Task: estimate the PBEsol result for cadmium metaphosphate in P3̄1m, trigonal.
Answer: heat of formation -1.97 eV atom⁻¹

Task: estimate the PBEsol result for CaMg₂Bi₂ in P3̄m1, trigonal (2 GPa).
Answer: hole effective mass (harmonic mean over directions) 0.117 mₑ, VRH shear modulus G 26.19 GPa, modulus of elasticity (Hill average) 66.10 GPa, elastic tensor component C11 82.89 GPa and elastic tensor component C12 33.44 GPa
Experimentally, CaMg2Bi2 (P-3m1) at ambient pressure has a hole mass of 0.46 m_e (single crystal, density-of-states mass from room-temperature Seebeck and Hall data).